Computed values

formula & space group & system & theory & remark & result & observed \\
\hline
Na2Ge2O5 & C2/m & - & r²SCAN+D3(BJ)-ATM & - & hole conductivity effective mass (directional harmonic mean) 2.747 m_0 & - \\
Ga3IrLa2 & Cm & - & r2SCAN & - & elastic stiffness C46 12.3 GPa & - \\
cubic YZn(100)/cubic ZrN(100) & - & - & r²SCAN+rVV10 & - & separation work 2.04 J m-2; minimum distance across the interface d_min 2.08 Å; work function of the film minus that of the substrate 2.05 eV & - \\
MnSrNa2Br8 & P2/m & - & r²SCAN+U+rVV10 & - & effective mass of holes at an angle of 20° to [101] 0.59 m_0; hole effective mass along the b axis 1.2 m_0; effective mass of holes at an angle of 12° to [10−1] 2.6 m_0 & - \\
MoCa2O5 & C2 & - & r2SCAN & signs depend on the cell's orientation & piezoelectric coefficient d34 -1.1 pC/N; piezoelectric coefficient d36 -1.6 pC/N & - \\
HfSrN2 & P4/nmm & - & a thermal average over PBEsol's bands (fitted to HSE06's) & - & electron conductivity effective mass 0.32 m_0 & - \\
Al3P2As & P3m1 & at 2 GPa & optB88-vdW & - & atomic volume 21.1 Å³/atom & - \\
Al2Sr3As4 & Pnnm & - & r²SCAN+rVV10 shifted to the HSE06 gap & - & calculated excess of the optical onset over the energy gap 0.37 eV; direct absorption edge (α = 10 μm⁻¹) 2.98 eV; α_direct at λ = 589 nm 3.4 per μm; ideal solar cell efficiency for a 0.5 μm thick absorber with direct absorption only 24.2 % & - \\
GaCuNb & I4/mmm & - & r2SCAN & - & Nb 4d orbital occupancy per atom 4.3; centroid of the occupied Nb 4d PDOS (E_F = 0) -1.92 eV; Cu 3d orbital occupancy per atom 9.7; centroid of the occupied Cu 3d PDOS (E_F = 0) -3.25 eV; Ga 4s orbital occupancy per atom 1.1; centroid of the occupied Ga 4s PDOS (E_F = 0) -7.03 eV & - \\
1L-WSeS/1L-MoxW1−xSe2 (x = 0.5) & - & - & r²SCAN+rVV10 & - & E_bind 17.51 meV/Å^2; interfacial distance 3.467 Å; interface dipole potential step 0.028 eV & - \\
Ca2NiPd3 & R-3m & - & r2SCAN & - & ρλ product along the least favorable axis 17.4 ×10⁻¹⁶ Ω m²; charge-current spin polarization P_j 0.0 % & - \\
Al2CS & P-3m1 & - & r2SCAN & - & shear modulus 28 GPa; elastic modulus 70 GPa & - \\
GeClI & Pnma & fixed SnClI cell & optB88-vdW & - & calculated E_g 2.22 eV & - \\
Sc5AgTe8 & F-43m & temperature: 300 K & r²SCAN+rVV10 & - & cubic force at classical thermal amplitudes (% of harmonic) 22; percent of heat-carrying phonon scattering due to four-phonon processes 13; tunnelling contribution as a percentage of thermal conductivity 6 & - \\
Hg2Pb5Se2Te5 & R3m & - & r2SCAN & - & ΔH_f -0.39 eV/atom & - \\
GaCd2AgS4 & I-42m & Cd_Ga center, at the defect's most favorable μ limit & r²SCAN with HSE06 band edges & - & E_form (E_F at midgap) 0.69 eV & - \\
Cr2AlGaO6 & R3 & - & r²SCAN+U & - & magnetization 0.74 T & - \\
BaBe2B2O6 & Fddd & - & r2SCAN & - & energy offset between the first and second valence bands 0.00 eV & - \\
W(110)/TaN-terminated TaN(10−11) (tungsten carbide structure) & - & - & r²SCAN+rVV10 & - & ideal work of separation (W_sep) 4.62 J m-2; work of adhesion (capped at twice the metal surface energy) 4.62 J m-2; contact angle θ 79.5 °; film–substrate separation 1.96 Å & - \\
TlCsB2Cl8 & R-3 & - & r²SCAN+rVV10 & - & Cl 3p orbital occupancy per atom 5.3; occupied Cl 3p band centre relative to the VBM -1.86 eV & - \\
IrEu2LiO6 & P21/c & - & r2SCAN & - & shear modulus 55.9 GPa; elastic modulus 144 GPa; negative ratio of transverse to axial strain 0.29; ρ 8.45 g/cm³; bulk modulus (K) 112 GPa; elastic anisotropy index Aᵁ 0.41 & - \\
TaSrSbO6 & P-31c & hole transport & r²SCAN + SOC & The holes are so heavy that they may hop rather than move in bands, which the calculation assumes & peak thermoelectric power factor per relaxation time at room temperature 11 ×10¹⁰ W/(m K² s); peak thermoelectric power factor per relaxation time at 600 K 14 ×10¹⁰ W/(m K² s); peak thermoelectric power factor per relaxation time at 900 K 14 ×10¹⁰ W/(m K² s) & - \\
InSc4C2As & P-6m2 & - & r2SCAN & - & electric field gradient (EFG) V_zz at indium nuclei -32.0 ×10²¹ V/m²; EFG asymmetry parameter η at the In site 0.00; abs(C_Q) for In 598 MHz; maximum indium nuclear quadrupole resonance (NQR) frequency 99.7 MHz; electric field gradient (EFG) V_zz at carbon nuclei 0.33 ×10²¹ V/m²; EFG asymmetry parameter η at the C site 0.00 & - \\
Cu2AgAsTe4 & I-42m & -0.8% equibiaxial strain in (001) & r2SCAN & - & density of states within about 0.2 eV of the Fermi energy 0.217 states/eV per atom; ΔE vs. the undeformed cell 0.681 meV/atom; mean in-plane stress (negative in compression) -0.453 GPa & - \\
monoclinic NbTe2 & C2/m & +1.5% biaxial strain in the (010) plane & MS-B86bl & - & atomic volume 27.8 Å³/atom & unstrained NbTe2 (C2/m): volume 26.20 Å³/atom (diffraction) \\
ZnAg3Ca3 & C2/m & - & r2SCAN & - & Ca 3d contribution to N(E_F) in states per eV per Ca atom 0.47; Ag 4d contribution to N(E_F) in states per eV per Ag atom 0.026; Zn 3d contribution to N(E_F) in states per eV per Zn atom 0.005 & - \\
PaIn3Sr2Se6 & C2/m & - & r²SCAN+rVV10 & - & electron band mass 27.00 m_0 & - \\
RhFeBaP2 & I-4m2 & - & PBEsol & - & density of states within about 0.2 eV of the Fermi energy 0.443 states/eV per atom; VRH shear modulus G 59.32 GPa; Hill-averaged Young's modulus 148.4 GPa; single-crystal elastic constant C11 208.6 GPa; single-crystal elastic constant C12 77.50 GPa; single-crystal elastic constant C13 57.22 GPa & - \\
TiMg2NaF8 & Cmmm & - & r²SCAN+U & - & titanium site moment 0.72 μ_B & - \\
BiCs4AsSb4 & Fmm2 & - & r²SCAN-L & - & hole conductivity effective mass (directional harmonic mean) 0.518 m_0 & - \\
Al(HPO4)(H2PO4)·4H2O & P21 & - & r²SCAN+rVV10 & - & ΔH_f -1.69 eV/atom & - \\
alpha-silver antimony sulfide(102) slab & C2/c & S termination above S and Ag2Sb2 & r2SCAN & - & calculated surface bandgap E_g 1.60 eV & - \\